According to DFT (PBEsol), CuO in P42/mmc has a volume of 10.7 Å³ per atom. When CuO (C2/c) is measured, the volume is 10.13 Å³/atom (diffraction).

At the DFT (PBEsol) level, Heusler ZrNi2In in Fm-3m shows a volume of 15.1 Å³ per atom.

At the BLYP level, rock-salt ScSb in Fm-3m (at 4.5 GPa) shows a volume of 25.2 Å³ per atom. As measured, ScSb (Fm-3m) at ambient pressure has a volume of 25.05 Å³/atom (diffraction).

According to DFT (r2SCAN), Hg2Zn2S3O12 in C2/c has a volume of 13.5 Å³ per atom.

According to DFT (PBEsol), magnesium thorium sulfide (MgThS3) in Cmcm has a volume of 20.8 Å³ per atom.

At the DFT (PBEsol) level, calcium yttrium arsenide (Ca3Y5As4) in R-3m shows a volume of 29.8 Å³ per atom.

According to DFT (r2SCAN), the Na-Au compound NaAu3 in P3m1 has a volume of 20.7 Å³ per atom.

According to DFT (r2SCAN), manganese copper phosphide (MnCuP) in Pnma has a volume of 13.4 Å³ per atom.

At the DFT (r2SCAN) level, In2Mo3O12 in Pbcn shows a volume of 18.5 Å³ per atom.

According to r2SCAN+D4, NbI3Br in Cm has a volume of 35.5 Å³ per atom.

According to r2SCAN+U, potassium cobalt vanadium oxide (KCoVO4) in Cc has a volume of 16.3 Å³ per atom.

According to DFT (r2SCAN), TlMg4SbAs2 in P4/mmm has a volume of 26.6 Å³ per atom.

According to DFT (PBEsol), SrSmO(BO3) in R32 has a volume of 13.7 Å³ per atom.

At the AM05 level, B3N2P in I-4m2 (biaxial ε_∥ = +1%, (100) plane) shows a volume of 7.7 Å³ per atom.

At the WC level, B2 AgMg in Pm-3m shows a volume of 17.8 Å³ per atom. In the lab, AgMg (Pm-3m) shows a volume of 18.16 Å³/atom (diffraction).

At the r2SCAN+rVV10 level, P4O6 (phosphorus trioxide) in P2_1/m shows a volume of 14.9 Å³ per atom. Experimentally, it has a volume of 16.60 Å³/atom (diffraction).

At the DFT (r2SCAN) level, Be3Cl2F4 in C2/c shows a volume of 14.7 Å³ per atom.

According to HSEsol, potassium niobium selenide (KNbSe2) in P6_3/mmc has a volume of 21.9 Å³ per atom. Measurements on KNbSe2 (P63/mmc) find a volume of 22.34 Å³/atom (diffraction).

According to DFT (r2SCAN), the Na-Y-Pb compound NaYPb in F-43m has a volume of 32.4 Å³ per atom.

According to r2SCAN+rVV10, magnesium cadmium sulfide (Mg3CdS4) in Cmmm has a volume of 18.2 Å³ per atom.

At the PET-MAD-S 1.6 (machine-learned potential) level, ScInN2 in P3m1 shows a volume of 15.0 Å³ per atom.

At the DFT (r2SCAN) level, CsCrCl3 (cesium chromium trichloride) in Pm-3m shows a volume of 25.6 Å³ per atom. In experiments on CsCrCl3 (P63mc), the volume is 28.38 Å³/atom (diffraction).

According to DFT (r2SCAN), the Y-Mg-Cu compound YMgCu in P-62m has a volume of 21.3 Å³ per atom.

At the PET-OMAD-S (machine-learned potential) level, CaGaSnH in P3m1 shows a volume of 19.5 Å³ per atom. Measurements on CaGaSnH (P3m1) find a volume of 20.68 Å³/atom (diffraction).

According to r2SCAN+rVV10, titanium chromium arsenide (TiCrAs) in P-62m has a volume of 14.8 Å³ per atom.

At the MS2 level, ScPt2In in Fm-3m shows a volume of 17.3 Å³ per atom.

At the r2SCAN+rVV10 level, CsSeCN (cesium selenocyanate) in P4/nmm shows a volume of 28.9 Å³ per atom.

At the r2SCAN+rVV10 level, potassium vanadium tungsten bromide (KVWBr6) in R3 shows a volume of 28.9 Å³ per atom.

According to DFT (r2SCAN), the La-Fe-Ni compound La3Fe2Ni13 in Cmmm has a volume of 14.3 Å³ per atom.

According to r2SCAN+rVV10, Pd3BrCl5 in Cm has a volume of 23.5 Å³ per atom.

At the DFT (PBEsol) level, arsenopyrite (iron arsenic sulfide) shows a volume of 13.9 Å³ per atom. In experiments on it, the volume is 14.62 Å³/atom (diffraction).

At the DFT (r2SCAN) level, titanium molybdenum silicide (Ti3Mo2Si3) in P6_3/mcm shows a volume of 15.0 Å³ per atom.